Computed values

| compound | symmetry | system | method | remark | theoretical band gap Eg [eV] | experiment |
|---|---|---|---|---|---|---|
| γ-MnS | - | ↑↓↑↓ spin order | HSE12s | - | 3.5 | - |
| Fr2LiSmI6 | Fm-3m, #225 | - | HSE | 4f levels left out | 3.9 | - |
| NiZnGe | F-43m, #216 | - | r²SCAN | - | 0.0 | - |
| LuMgTiH7 | P3m1, #156 | - | r2SCAN+rVV10 | - | 0.0 | - |
| Mg5HfAg4 | P4/mmm, #123 | - | r2SCAN+SOC | - | 0.0 | - |
| Ca4ZnO5 | I4 | - | AM05 | - | 3.3 | - |
| VCu | P4/mmm, #123 | at the lattice parameters of VPt | WC | - | 0.0 | - |
| Ag5Se | Cmmm | - | r²SCAN | - | 0.0 | - |
| Cu2TiP2 | P-3m1 | on the lattice of Cu2HfP2 | vdW-DF3-opt2 | - | 0.0 | - |
| SrAuGe3 | I4mm, #107 | - | HISS+SOC | - | 0.0 | - |
| In4NAs3 | Pmm2, #25 | at the lattice parameters of In4NP3 | MS1 | - | 0.0 | - |
| InZr4S8 | F-43m, #216 | - | HSE | - | 0.0 | - |
| Zn2Ni2O5 | Pc, #7 | - | r2SCAN+U | - | 0.0 | - |
| Ga2Al3N5 | Imm2, #44 | at a pressure of 20 GPa | HSE | - | 4.5 | Ga2Al3N5 (alloy, P63mc): band gap = 5.0 eV (film, 10 K, band-edge photoluminescence peak) |
| Sr2Mn2O5 | Ima2 | - | HSE | - | 2.0 | - |
| Pb3Sb2Te2S4 | R-3m, #166 | - | HSE | - | 0.6 | - |
| Ag3CuS2 | I41/a, #88 | - | HSE | - | 1.9 | Ag3CuS2 (jalpaite, I41/amd): band gap = 1.05 eV (298 K, direct) |
| Mn3Fe | Cmmm, #65 | - | r²SCAN | - | 0.0 | - |
| Zn3SnSe4 | I-42m, #121 | - | HSE | - | 1.2 | - |
| Au2S | Pn-3m, #224 | - | GW (G0W0@r2SCAN) | - | 3.3 | - |
| PrAu2Si2 | I4/mmm, #139 | - | GGA-PBEsol | - | 0.0 | band gap = 0 eV (metallic, no gap) |
| GdVAs30Te16Se32 | Cm, #8 | - | r2SCAN+rVV10 | - | 0.5 | - |
| C2H6N4O | P21/c, #14 | - | r2SCAN+rVV10 | - | 5.1 | - |
| Sn(SO3)2 | P21/c, #14 | - | HSE | - | 4.4 | - |
| In3(BF4)2 | R-3m, #166 | - | r²SCAN | - | 0.0 | - |
| ZnY2ScN | P4/mmm, #123 | - | r2SCAN+D3(BJ) | - | 0.0 | - |
| TiO(SeO4) | C2/c, #15 | - | HSE | - | 4.4 | - |
| AgMgGaSe3 | Cm | - | r2SCAN+rVV10 | - | 0.7 | - |
| K6BrF5 | C2/m, #12 | - | HSE | - | 6.5 | - |
| RbKNa2O2 | P-3m1, #164 | - | HSE | - | 3.2 | - |
| AlB2PAs2 | Imm2, #44 | +1% [010] uniaxial strain | HSE | - | 1.4 | - |
| NaCl-type SrO | - | - | an optimally tuned hybrid with spin-orbit coupling | - | 5.7 | band gap = 6.0 eV |